DFT results

crystal & symmetry & expt. & functional & result \\
\hline
CrBN$_{2}$ & R$\bar{3}$m & - & DFT-r2SCAN & maximum atomic magnetic moment μ$_{max}$ 2.46 μB; net magnetization 0.00 T; energy by which FM order is favored over the best competing order -48.4 meV per magnetic atom \\
potassium hexabromoosmate & C2/m & - & DFT-r2SCAN & maximum atomic magnetic moment μ$_{max}$ 1.28 μB; net magnetization 0.00 T; energy by which FM order is favored over the best competing order -61 meV per magnetic atom \\
tungsten trifluoride & Pm$\bar{3}$m & - & HSE06+D3 & maximum atomic magnetic moment μ$_{max}$ 1.43 μB; net magnetization 0.00 T; energy by which FM order is favored over the best competing order -191 meV per magnetic atom \\
TaRuNa$_{2}$O$_{6}$ & R3 & - & DFT-r2SCAN & maximum atomic magnetic moment μ$_{max}$ 1.54 μB; net magnetization 0.00 T; energy by which FM order is favored over the best competing order -10 meV per magnetic atom \\
VAgP$_{2}$Se$_{6}$ & P1 & VAgP2Se6 (C2): saturation moment per atom 0.15 μB (isothermal magnetization) & r2SCAN+rVV10 & maximum atomic magnetic moment μ$_{max}$ 1.84 μB; net magnetization 0.10 T; energy by which FM order is favored over the best competing order 4 meV per magnetic atom \\
Cr$_{2}$Y$_{2}$O$_{7}$ & I4$_{1}$/a & - & r2SCAN+U & maximum atomic magnetic moment μ$_{max}$ 1.76 μB; net magnetization 0.38 T \\
Sc3Ta5V16 & P-43m & - & DFT-r2SCAN & maximum atomic magnetic moment μ$_{max}$ 0.99 μB; net magnetization 0.27 T; unsigned degree of spin polarisation at E$_{F}$ 34 %; energy by which FM order is favored over the best competing order 50 meV per magnetic atom \\
CsFeSi2O6 & P1 & - & r2SCAN+U & maximum atomic magnetic moment μ$_{max}$ 3.75 μB; energy by which FM order is favored over the best competing order -110 meV per magnetic atom \\
RuCrBa$_{2}$O$_{6}$ & P$\bar{3}$m1 & - & DFT-r2SCAN & maximum atomic magnetic moment μ$_{max}$ 2.16 μB; net magnetization 0.00 T; energy by which FM order is favored over the best competing order -301 meV per magnetic atom \\
lithium iron(III) oxide & P4$_{1}$2$_{1}$2 & LiFeO2 (tetragonal, I41/amd): ordered moment 4.5 μB (for Fe, 77 K) & DFT-r2SCAN & maximum atomic magnetic moment μ$_{max}$ 3.54 μB; net magnetization 0.00 T; energy by which FM order is favored over the best competing order -383 meV per magnetic atom \\
Mn2Cd4Sb2Te3 & P3m1 & - & r2SCAN+rVV10 & maximum atomic magnetic moment μ$_{max}$ 4.29 μB; net magnetization 0.00 T; unsigned degree of spin polarisation at E$_{F}$ 13 %; energy by which FM order is favored over the best competing order -195 meV per magnetic atom \\
Be$_{2}$PtMn & Fm$\bar{3}$m & - & DFT-r2SCAN & maximum atomic magnetic moment μ$_{max}$ 3.49 μB; net magnetization 0.92 T; unsigned degree of spin polarisation at E$_{F}$ 38 %; energy by which FM order is favored over the best competing order 172 meV per magnetic atom \\